{"compound": "PdLi2O2", "space_group": "Immm", "method": "PBE", "volume per atom [Å³ per atom]": 10.9, "measured": "volume 10.41 Å³/atom (diffraction)"}
{"compound": "zinc-blende InP", "space_group": "F-43m", "system": "-0.5% biaxial strain in the (001) plane", "method": "Vashishta (force field)", "volume per atom [Å³ per atom]": 25.2, "measured": "unstrained InP (F-43m): volume 25.41 Å³/atom (diffraction)"}